When MgTe (P63mc) is measured, the formation enthalpy is -208 kJ/mol (powder, tabulated experimental enthalpy). Within PET-OMat (a learned potential that was trained on PBE), at its own relaxed structure and not DFT's, wurtzite MgTe is found to have a formation energy of -0.88 eV/atom. WRu2Cu in Fm-3m was studied in r2SCAN, where its formation energy equals 0.06 eV/atom. Within r2SCAN+rVV10, YScBiSe in R3m is found to have a formation energy of -1.39 eV/atom. Within r2SCAN+rVV10, monoclinic YSc<sub>2</sub>Te<sub>4</sub> in #12 is found to have a formation energy of -1.51 eV/atom.